Computed values

wurtzite BeO (P63mc), +3.6% shear strain between [0001] and [1-100] by HSE06 -> calculated Eg^dir 9.427 eV [experiment: unstrained BeO (wurtzite, P63mc): band gap 10.6 eV]
CaSn2Se3 (P-3m1) by r2SCAN -> calculated Eg^dir 0.546 eV